crystal & symmetry & case & theory & result & lab value \\
\hline
NiPt2Zn & Cmmm & - & r²SCAN & zz component of the Ni electric-field-gradient tensor in its principal axis system -1.63 ×10²¹ V/m²; EFG asymmetry parameter η at the Ni site 0.61; magnitude of the Ni quadrupole coupling constant 6.39 MHz; highest Ni NQR frequency 3.39 MHz; zz component of the Zn electric-field-gradient tensor in its principal axis system -2.35 ×10²¹ V/m²; EFG asymmetry parameter η at the Zn site 0.61 & - \\
CrPd14Ga & P4/mmm & neutral Cr-on-Pd antisite (site 2 of 5), 32-atom cell & HSE06 & density of electronic states g(E) within roughly 0.4 eV on either side of the Fermi level 0.585 states/eV per atom; spin polarisation of the electronic states near the Fermi level 45.55 %; max. atomic spin moment m_s 3.727 μ_B & - \\
monoclinic Y2MoO6(010) grown on fluorite ThO2(110) & - & - & r2SCAN+rVV10 & work of separation (WoS) 1.13 J m-2; shortest interatomic distance across the interface 2.15 Å; interface dipole Δ 1.40 eV & - \\
Sr3Cu4Sb4 & Immm, orthorhombic & - & r²SCAN & worst-axis resistivity scaling figure of merit ρ_0 × λ 400 ×10⁻¹⁶ Ω m² & - \\
zircon-type ZrSiO4 & - & interstitial vanadium diffusion, +2 charge state, unpaired electrons: 3 & HSE06 & migration energy barrier along the [0 0 1] direction 1.02 eV & - \\
Na2BiFeO4 & P2/m, monoclinic & - & AM05 & max. atomic spin moment m_s 3.795 μ_B & - \\
Cu2InF6 & C2/m & - & HSE06 & calculated VBM–CBM gap 0.0 eV & - \\
Mg6RhIn2 & P-62m & - & r²SCAN & volume-normalised absorption cross-section of a small spherical particle in water over 400–700 nm 12 μm²/μm³; volume-normalised absorption cross-section of a small spherical particle in water over 700–1350 nm 3.3 μm²/μm³ & - \\
HgCdPBr & Pmma, orthorhombic & - & r2SCAN+rVV10 & 5d-projected electron count per Hg site in the occupied bands 9.9; normalized first moment of the occupied Hg 5d projected density of states about the VBM -6.20 eV; 4d-projected electron count per Cd site in the occupied bands 10; normalized first moment of the occupied Cd 4d projected density of states about the VBM -7.92 eV; 3p-projected electron count per P site in the occupied bands 4.4; normalized first moment of the occupied P 3p projected density of states about the VBM -1.81 eV & - \\
C7H14O2Cl2 & P1, triclinic & - & r2SCAN+rVV10 & C44 13.6 GPa; C55 5.8 GPa; C66 2.5 GPa; C14 4.1 GPa; C15 0.8 GPa; C16 -1.2 GPa & - \\
tetragonal LaVO4 & - & - & revTPSS & calculated VBM–CBM gap 3.2 eV & LaVO4 (monoclinic monazite, P21/c): band gap 3.4 eV (powder, 300 K, diffuse reflectance) \\
KSrSnCl5 & C2/c, monoclinic & - & r2SCAN+rVV10 & magnitude of the Sr quadrupole coupling constant 37.6 MHz; highest Sr NQR frequency 5.88 MHz; zz component of the Sn electric-field-gradient tensor in its principal axis system -9.86 ×10²¹ V/m²; EFG asymmetry parameter η at the Sn site 0.36 & - \\